DFT results

| Compound | Symmetry | Method | Remark | Result | experiment |
|---|---|---|---|---|---|
| SrZnSn | P6_3/mmc | r2SCAN | - | F_vib including zero-point energy at 50 K 19 meV atom⁻¹; F_vib including zero-point energy at 100 K 13 meV atom⁻¹; F_vib including zero-point energy at 200 K -15 meV atom⁻¹; F_vib including zero-point energy at 298 K -54 meV atom⁻¹; F_vib including zero-point energy at 600 K -218 meV atom⁻¹; F_vib including zero-point energy at 1000 K -497 meV atom⁻¹ | - |
| NiCO3 | R-3c | MS2 | - | spin moment per Ni atom 1.66 Bohr magnetons | ordered moment 1.9 μB (for Ni, at 4.5 K, by neutron diffraction, on a powder) |
| In2BAl2N5 | R3m | PBEsol | without LO-TO splitting | highest-frequency Γ mode without LO–TO splitting 1112 cm^-1 | - |
| Zn2SnSiN4 | Pna2_1 | r²SCAN+rVV10 | - | volume 11.7 Å³/atom | - |